## NaCu<sub>3</sub>Te<sub>2</sub> (sodium copper telluride) (space group R3m), (10-17)-oriented surface
r2SCAN+rVV10 results
remark: may be polar
γ<sub>surf</sub>: 0.43 J m-2

## PbC<sub>12</sub>N<sub>4</sub>H<sub>10</sub>Br<sub>2</sub> (space group P-1), O<sub>N</sub> defect, site 2i at 0.49 0.56 0.47, in equilibrium with the phases into which the crystal would decompose
r2SCAN+rVV10 with HSE06 band edges results
remark: further charges may be stable
E<sub>form</sub> (E<sub>F</sub> at midgap): 1.93 eV

## intermetallic NbRuIrPt (space group Pmmm)
r2SCAN results
shear modulus G: 190 GPa
Young's modulus: 473 GPa
ν: 0.24
ρ<sub>calc</sub>: 16.2 g/cm³
K: 307 GPa
A<sub>U</sub>: 0.32

## Ni2SiO4 (space group Fd-3m)
r2SCAN+D3 results
ΔE<sub>f</sub>: -1.98 eV per atom
experiment: formation enthalpy = -1390 kJ/mol, or -2.058 eV/atom (powder, 298.15 K)